First-principles data

## Y₃AuO (#63)
r2SCAN results
magnetic moment per atom: 0.00 Bohr magnetons per atom

## thiospinel CoRh₂S₄ (#227)
r2SCAN results
magnetic moment per atom: 0.00 Bohr magnetons per atom

## Ru₂Cu₃ (#139)
r2SCAN results
magnetic moment per atom: 0.00 Bohr magnetons per atom

## NdCuO₃ (#62)
r²SCAN+U results
remark: 4f moments left out
magnetic moment per atom: 0.00 Bohr magnetons per atom

## ZrMn2Zn3 (P4/mmm)
r2SCAN results
remark: not the ground state
magnetic moment per atom: 1.21 Bohr magnetons per atom

## full-Heusler FeCo₂Ga
HISS results
magnetic moment per atom: 1.65 Bohr magnetons per atom
observed: saturation moment per atom 1.26 μB

## SrHg7Zn24Se32 (Cm)
HSEsol results
magnetic moment per atom: 0.00 Bohr magnetons per atom

## Ca₄N₂F (#123)
r2SCAN results
magnetic moment per atom: 0.14 Bohr magnetons per atom

## Fe₃Al₂Si (#194), (101̄0) facet, film thickness 8.3 Å
HISS results
magnetic moment per atom: 1.22 Bohr magnetons per atom

## Y2Ru2Al (Immm)
r2SCAN results
magnetic moment per atom: 0.00 Bohr magnetons per atom

## La₂Pt₃P (#166)
r2SCAN results
magnetic moment per atom: 0.00 Bohr magnetons per atom

## Ta4VGe3 (I4/mcm)
r2SCAN results
magnetic moment per atom: 0.00 Bohr magnetons per atom

## Mo₂TcSi (#131)
r2SCAN results
magnetic moment per atom: 0.00 Bohr magnetons per atom

## Sc₂W (#129)
r2SCAN results
remark: the magnetic order is undecided
magnetic moment per atom: 0.57 Bohr magnetons per atom

## MnS2 (Fd-3m)
r2SCAN results
magnetic moment per atom: 1.00 Bohr magnetons per atom

## HfCo₂Ni (#123)
r2SCAN results
magnetic moment per atom: 0.46 Bohr magnetons per atom

## ilmenite NiTiO₃ (#148)
r²SCAN+D4 results
remark: in its own antiferromagnetic order
magnetic moment per atom: 0.00 Bohr magnetons per atom
observed: saturation moment per atom 0.446 μB (in a saturating field, 1.5 K, pulsed-field magnetisation)

## Cs4PaO5 (P-1)
r2SCAN results
magnetic moment per atom: 0.00 Bohr magnetons per atom

## Ru₃Co₂Ag₅ (#166)
BEEF-vdW results
magnetic moment per atom: 0.81 Bohr magnetons per atom

## WCo4Rh4 (Cm), -1% biaxial strain in the (100) plane
r2SCAN results
magnetic moment per atom: 0.87 Bohr magnetons per atom

## Ag₂HfIrO₅ (#4)
r2SCAN results
remark: the magnetic order is undecided
magnetic moment per atom: 0.05 Bohr magnetons per atom

## Sr7PdGa16Te16Se16 (C2)
HSEsol results
magnetic moment per atom: 0.00 Bohr magnetons per atom

## CdMnInCl₅ (#15)
r²SCAN+U+rVV10 results
magnetic moment per atom: 0.00 Bohr magnetons per atom

## CrMnP2 (Pmc21)
r2SCAN results
magnetic moment per atom: 0.00 Bohr magnetons per atom